TaRhCoZn (space group I4̄m2, no. 119), 10 GPa by r2SCAN-L -> V/N 13.2 Å³/atom
Rh₅CoAl₆ (space group Cmmm, no. 65) by r2SCAN+rVV10 -> V/N 12.8 Å³/atom
K₃LuIr₂O₉ (space group P6₃/mmc, no. 194) by DFT (r2SCAN) -> V/N 14.3 Å³/atom
UNi₄Al (space group F4̄3m, no. 216), (001) in-plane biaxial strain of +1% by BEEF-vdW -> V/N 13.9 Å³/atom
Ba₈Nb₇O₂₄ (space group P3m1, no. 156) by DFT (r2SCAN) -> V/N 14.5 Å³/atom
Fe₂NiB (space group I4̄, no. 82), uniaxial strain ε = -0.5% along [001] by DFT (PBEsol) -> V/N 9.1 Å³/atom
Ag₃InF₆ (space group P2₁/c, no. 14) by DFT (r2SCAN) -> V/N 14.8 Å³/atom
TlPuSe₄ (space group P4/nbm, no. 125) by r2SCAN+rVV10 -> V/N 27.1 Å³/atom
WNb₆ (space group I4/mmm, no. 139) by PET-OMat-S (machine-learned potential) -> V/N 17.9 Å³/atom
Cu₆GaAl (space group P6̄m2, no. 187) by DFT (r2SCAN) -> V/N 12.1 Å³/atom
SrCaO₂ (space group I4₁/amd, no. 141), uniaxial strain ε = +3% along [110] by DFT (r2SCAN) -> V/N 15.8 Å³/atom
CaLaNi₄Ge₂ (space group P6̄m2, no. 187) by DFT (r2SCAN) -> V/N 17.7 Å³/atom
V₄CrS₄ (space group I4/m, no. 87) by PET-OMat-S (machine-learned potential) -> V/N 14.0 Å³/atom
SrTeSe₂ (space group Cmc2₁, no. 36) by r2SCAN+rVV10 -> V/N 31.3 Å³/atom
Mg₃Hg (space group P6₃/mmc, no. 194) by DFT (r2SCAN) -> V/N 21.6 Å³/atom [observed: volume 22.16 Å³/atom (diffraction)]
CaYIr₂ (space group P4/mmm, no. 123) by DFT (PBEsol) -> V/N 19.2 Å³/atom